Computed values

PBE run on ScAlN2 [P4/mmm] finished: volume per atom = 10.2 A^3/atom
r2SCAN run on LiCuO2 [C2/m], treated as non-magnetic finished: volumetric mass density = 4.58 g/cc, energy of cohesion = 4.04 eV atom⁻¹
PBEsol run on rhombohedral Al4C3 [R-3m], at 20 GPa finished: volumetric strain = -9.493 %
r2SCAN run on AlSiP4 [P21/c] finished: volumetric mass density = 3.00 g/cc, energy of cohesion = 3.85 eV atom⁻¹, Fermi-level density of states = 0.324 per eV per atom
revPBE+D3(BJ) run on AlH3 [R-3c] finished: electron effective mass m* = 0.34 m₀
PBEsol run on MgCNi3 [Pm-3m], biaxially strained by -2.4% in the (001) plane finished: volumetric mass density = 6.787 g/cc, average nearest-neighbor distance ⟨d_NN⟩ = 2.009 angstrom, shortest Mg–neighbor distance in the first coordination shell = 2.603 angstrom, maximum distance from Mg to its first-shell neighbors = 2.658 angstrom, out-of-plane strain ε_⊥ for the (001) orientation = 1.646 %
r2SCAN run on MgZnTiO4 [Imma] finished: volumetric mass density = 4.50 g/cc, formation energy ΔE_cp relative to the most competing phases = 10 meV/atom, energy of cohesion = 5.52 eV atom⁻¹
PBEsol run on RhPtAl2 [P4/mmm] finished: volumetric mass density = 10.64 g/cc, average nearest-neighbor distance ⟨d_NN⟩ = 2.606 angstrom, a-axis length = 3.090 angstrom, unit-cell edge length c = 5.754 angstrom, mean distance between the platinum site and the 8 closest atoms = 2.636 angstrom
PBE run on ZrCu2Be [Fm-3m] finished: ΔH_f = -0.10 eV atom⁻¹
PBEsol run on LiSr2Rh [Fm-3m], wavelength: 633, thickness: 10 finished: mean imaginary relative permittivity ε″ due to interband transitions in the 800–2500 nm range = 36.7
r2SCAN run on BaLaAl4 [P6/mmm] finished: ΔH_f = -0.39 eV atom⁻¹
rev-vdW-DF2 run on 3R-Nb2CS2, P-for-S substitution (P_{S}), 1 out of 14 finished: average DOS within approximately ±0.4 eV of the Fermi level = 0.295 states/eV per atom
r2SCAN run on MgMoO3 [C2/m], (001) surface finished: surface energy γ = 0.89 J/m²
r2SCAN+U run on K3CrOF5 [P-1] finished: ΔH_f = -2.80 eV atom⁻¹
r2SCAN run on KNaMg2F6 [Fm-3m] finished: bulk modulus = 79 GPa
r2SCAN run on CaCdGe [P-62m] finished: volume per atom = 23.0 A^3/atom
PBEsol run on CsCl-type MgLa, ε = +2% along [001], all other strain components zero finished: average DOS within approximately ±0.2 eV of the Fermi level = 1.015 states/eV per atom, average Fermi velocity = 3.595 10⁵ m/s, polarization-averaged intraband plasma energy = 3.715 eV, in-plane Drude plasma frequency = 3.687 eV, Drude plasma energy ħω_p along the c axis = 3.769 eV, bulk resistivity × MFP, directional mean = 14.70 10⁻¹⁶ Ω m²
r2SCAN+rVV10 run on LiBiCl4 [P2/c] (remark: without LO-TO splitting) finished: highest optical phonon frequency at Γ = 281 cm-1
rev-vdW-DF2 run on In3Nb2MoS6 [P-62m] finished: ΔH_f = -0.92 eV atom⁻¹
HSE06 run on BiSCl [P2_1/m] finished: calculated minimum vertical gap between the valence and conduction bands = 2.57 eV; vs experiment: BiSCl (Pnma): band gap = 1.89 eV (experimental value quoted from Springer Materials)
PBEsol run on rock-salt ZrC, shear strain of +2.25% between the [110] and [001] directions finished: room-temperature resistivity = 16.2 micro-ohm cm; vs experiment: unstrained ZrC (Fm-3m): resistivity = 42 μΩ cm (298 K)
SevenNet-l3i5 (machine-learned potential) run on Ge3Si [P-4m2], uniaxial strain ∥ [001]: +4.5% finished: ΔE vs. the undeformed cell = 10.76 meV/atom, stress along the uniaxial loading direction (positive for tension) = 3.436 GPa
PBEsol run on HfTaC2 [P4/mmm] finished: volume per atom = 11.5 A^3/atom
mBJ run on w-BAs finished: electron effective mass m* = 0.33 m₀